{"compound": "C₁₃H₁₁N₃OS", "space_group": "P1̄", "method": "DFT-HSE06", "calculated E_g [eV]": 3.73}
{"compound": "AgNi₂InSb", "space_group": "P3m1", "system": "on the lattice of CoNi2InSb", "method": "DFT-HSE06", "calculated E_g [eV]": 0.00}
{"compound": "CoSbS (cobalt antimony sulfide)", "space_group": "Pca2₁", "method": "DFT-HSE06", "calculated E_g [eV]": 1.32, "experiment": "CoSbS (Pbca): band gap = 0.69 eV (undoped, from high-temperature resistivity, Arrhenius fit of resistivity)"}
{"compound": "Ge₃Si₆C₅", "space_group": "R3m", "system": "at 1 GPa", "method": "r²SCAN+rVV10", "calculated E_g [eV]": 0.00}
{"compound": "Cs2LiVO4", "space_group": "I-4", "method": "DD-RSH-CAM with spin-orbit coupling", "calculated E_g [eV]": 7.67, "experiment": "Cs2LiVO4 (orthorhombic Cmc21): band gap = 3.7 eV (powder, UV-vis-NIR diffuse reflectance)"}
{"compound": "TlOsH₂Br₈", "space_group": "C2/m", "method": "DFT-HSE06", "calculated E_g [eV]": 1.11}
{"compound": "MgPb2SnTe3S", "space_group": "Pm", "method": "DFT-HSE06", "calculated E_g [eV]": 0.54}
{"compound": "Ba₃Co₄Ge₄", "space_group": "I4̄3m", "method": "DFT-r2SCAN", "calculated E_g [eV]": 0.00}
{"compound": "Cs3La(AsO4)2", "space_group": "P-3m1", "method": "DFT-HSE06", "calculated E_g [eV]": 5.89}
{"compound": "LaGaTe₂", "space_group": "P2₁/m", "method": "G0W0 with spin-orbit coupling", "calculated E_g [eV]": 1.65}
{"compound": "NbSn₃S₈", "space_group": "P3̄m1", "system": "at 0.5 GPa", "method": "HISS", "calculated E_g [eV]": 0.00}
{"compound": "ZnGe₂As₃", "space_group": "Cc", "method": "DFT-HSE06", "calculated E_g [eV]": 0.00}
{"compound": "Au2HgSiSeTe3", "space_group": "P1", "method": "DFT-HSE06", "calculated E_g [eV]": 0.68}
{"compound": "KYbBi", "space_group": "P4/nmm", "method": "r²SCAN+rVV10", "calculated E_g [eV]": 0.17}
{"compound": "Hf₄PtPd", "space_group": "P4/mmm", "method": "DFT-HSE06", "calculated E_g [eV]": 0.00}
{"compound": "LiF2H", "space_group": "R-3m", "method": "GW (G0W0 from PBE)", "calculated E_g [eV]": 12.44}